Simulation summary

1. tetragonal NiLaAsN (P4/nmm): r²SCAN ρph(300 K) along the best-conducting direction (r2SCAN) 35.24 micro-ohm cm, ratio of the largest to the smallest principal resistivity calculated with r2SCAN 2.45, electrical resistivity due to phonon scattering at 77 K, calculated with Ziman's formula and the r2SCAN functional 6.10 micro-ohm cm, phonon-limited (1/ρ)(dρ/dT) at T = 300 K 0.38 % per K, Drude relaxation time at 300 K (r2SCAN) 9.9 fs, r2SCAN plasma frequency 3.35 eV
2. B1 LaTe: r²SCAN ρph(300 K) along the best-conducting direction (r2SCAN) 29.60 micro-ohm cm, ratio of the largest to the smallest principal resistivity calculated with r2SCAN 1, electrical resistivity due to phonon scattering at 77 K, calculated with Ziman's formula and the r2SCAN functional 6.51 micro-ohm cm, temperature coefficient of resistivity (TCR) due to electron-phonon scattering at 300 K, calculated with r2SCAN 0.34 % per K, Drude relaxation time at 300 K (r2SCAN) 6.8 fs, r2SCAN plasma frequency 4.94 eV
3. PdCoO2 delafossite: r²SCAN ρph(300 K) along the best-conducting direction (r2SCAN) 3.47 micro-ohm cm, ratio of the largest to the smallest principal resistivity calculated with r2SCAN 274.82, electron-phonon resistivity at 77 K in the Ziman approximation 0.74 micro-ohm cm, temperature coefficient of resistivity (TCR) due to electron-phonon scattering at 300 K, calculated with r2SCAN 0.38 % per K, Drude relaxation time at 300 K (r2SCAN) 66.1 fs, r2SCAN plasma frequency 3.77 eV; vs measured: plasma energy 4.09 eV (single crystal, in the basal plane, Drude fit to the optical conductivity)
4. tetragonal Ru2CaAs2 (I4/mmm): r²SCAN ρph(300 K) along the best-conducting direction (r2SCAN) 15.91 micro-ohm cm
5. tetragonal AlCd4Sc2Li (P4/mmm): r²SCAN ρph(300 K) along the best-conducting direction (r2SCAN) 14.24 micro-ohm cm, ratio of the largest to the smallest principal resistivity calculated with r2SCAN 1.21, electrical resistivity due to phonon scattering at 77 K, calculated with Ziman's formula and the r2SCAN functional 2.99 micro-ohm cm, temperature coefficient of resistivity (TCR) due to electron-phonon scattering at 300 K, calculated with r2SCAN 0.355 % per K, Drude relaxation time at 300 K (r2SCAN) 13.8 fs, r2SCAN plasma frequency 4.69 eV
6. hexagonal InAuY (P-62m): r²SCAN ρph(300 K) along the best-conducting direction (r2SCAN) 16.46 micro-ohm cm, ratio of the largest to the smallest principal resistivity calculated with r2SCAN 6.19, electrical resistivity due to phonon scattering at 77 K, calculated with Ziman's formula and the r2SCAN functional 8.00 micro-ohm cm, temperature coefficient of resistivity (TCR) due to electron-phonon scattering at 300 K, calculated with r2SCAN 0.343 % per K, Drude relaxation time at 300 K (r2SCAN) 11.2 fs, r2SCAN plasma frequency 3.42 eV
7. hexagonal Ag5Sr (P6/mmm): r²SCAN ρph(300 K) along the best-conducting direction (r2SCAN) 4.85 micro-ohm cm
8. hexagonal Al3Ga2IrTh3 (P-62m): r²SCAN ρph(300 K) along the best-conducting direction (r2SCAN) 35.11 micro-ohm cm, ratio of the largest to the smallest principal resistivity calculated with r2SCAN 1.55, electrical resistivity due to phonon scattering at 77 K, calculated with Ziman's formula and the r2SCAN functional 7.85 micro-ohm cm, temperature coefficient of resistivity (TCR) due to electron-phonon scattering at 300 K, calculated with r2SCAN 0.36 % per K, Drude relaxation time at 300 K 13.8 fs, r2SCAN plasma frequency 2.78 eV
9. tetragonal OsTcWSc (P4/nmm): r²SCAN ρph(300 K) along the best-conducting direction (r2SCAN) 10.29 micro-ohm cm, ratio of the largest to the smallest principal resistivity calculated with r2SCAN 1, electrical resistivity due to phonon scattering at 77 K, calculated with Ziman's formula and the r2SCAN functional 1.34 micro-ohm cm, temperature coefficient of resistivity (TCR) due to electron-phonon scattering at 300 K, calculated with r2SCAN 0.375 % per K, Drude relaxation time at 300 K (r2SCAN) 45.9 fs, r2SCAN plasma frequency 3.22 eV
10. tetragonal AuPtSc2Sb2 (P-4m2): r²SCAN ρph(300 K) along the best-conducting direction (r2SCAN) 121.83 micro-ohm cm, ratio of the largest to the smallest principal resistivity calculated with r2SCAN 1.01, electrical resistivity due to phonon scattering at 77 K, calculated with Ziman's formula and the r2SCAN functional 25.55 micro-ohm cm, temperature coefficient of resistivity (TCR) due to electron-phonon scattering at 300 K, calculated with r2SCAN 0.35 % per K, Drude relaxation time at 300 K (r2SCAN) 4.2 fs, r2SCAN plasma frequency 3.09 eV
11. cubic InPd3H (Pm-3m): r²SCAN ρph(300 K) along the best-conducting direction (r2SCAN) 14.34 micro-ohm cm
12. tetragonal RhSr2H2 (I4/mmm): r²SCAN ρph(300 K) along the best-conducting direction (r2SCAN) 35.11 micro-ohm cm, ratio of the largest to the smallest principal resistivity calculated with r2SCAN 1.3, electrical resistivity due to phonon scattering at 77 K, calculated with Ziman's formula and the r2SCAN functional 7.32 micro-ohm cm, temperature coefficient of resistivity (TCR) due to electron-phonon scattering at 300 K, calculated with r2SCAN 0.403 % per K, Drude relaxation time at 300 K (r2SCAN) 13.1 fs, r2SCAN plasma frequency 3.01 eV
13. C15 Pd2Ca (Fd-3m): r²SCAN ρph(300 K) along the best-conducting direction (r2SCAN) 21.31 micro-ohm cm, ratio of the largest to the smallest principal resistivity calculated with r2SCAN 1, electrical resistivity due to phonon scattering at 77 K, calculated with Ziman's formula and the r2SCAN functional 4.36 micro-ohm cm, temperature coefficient of resistivity (TCR) due to electron-phonon scattering at 300 K, calculated with r2SCAN 0.346 % per K, Drude relaxation time at 300 K (r2SCAN) 15.7 fs, r2SCAN plasma frequency 3.83 eV
14. L12 Al3Y (Pm-3m): r²SCAN ρph(300 K) along the best-conducting direction (r2SCAN) 8.19 micro-ohm cm
15. tetragonal Al5NiSc (P4/mmm): r²SCAN ρph(300 K) along the best-conducting direction (r2SCAN) 7.76 micro-ohm cm, ratio of the largest to the smallest principal resistivity calculated with r2SCAN 2.47, electron-phonon resistivity at 77 K in the Ziman approximation 0.82 micro-ohm cm, temperature coefficient of resistivity (TCR) due to electron-phonon scattering at 300 K, calculated with r2SCAN 0.40 % per K, Drude relaxation time at 300 K (r2SCAN) 19.8 fs, r2SCAN plasma frequency 5.06 eV